Task: estimate the DFT-r2SCAN result for baddeleyite-type HfO$_{2}$.
Answer: incompressibility 207 GPa
In the lab, it shows a bulk modulus of 195 GPa (X-ray diffraction under pressure).

Task: estimate the DFT-r2SCAN result for Sr$_{2}$AuGeSi$_{2}$ in #69.
Answer: incompressibility 66 GPa